Computed values

Compound	Space group	Method	Result	measured
Cr1 La3 N5	I4/mcm	r2SCAN	mean electronic permittivity 9.45	-
ordered GeSe₀.₅S₀.₅	P2₁/m	r2SCAN	mean electronic permittivity 11.80; mean static permittivity 18.7; mean polar phonon 31 meV; mean phonon 20 meV	-
Ge1 Se1 Te1	P1	r2SCAN+rVV10 and r2SCAN	mean electronic permittivity 13.03	-
AgCd2InS4	Cm	r2SCAN+rVV10 and r2SCAN	mean electronic permittivity 6.15	-
ordered Hf₀.₅Ti₀.₅O₂	P-1	r2SCAN	mean electronic permittivity 5.30; mean static permittivity 23.7; mean polar phonon 82 meV; mean phonon 48 meV	Hf0.5Ti0.5O2 (alloy, Pbcn): static permittivity 33 (293 K, dielectric measurement at 1 kHz)
zinc sulfate (ZnSO₄)	F-43m	r2SCAN	mean electronic permittivity 1.99	-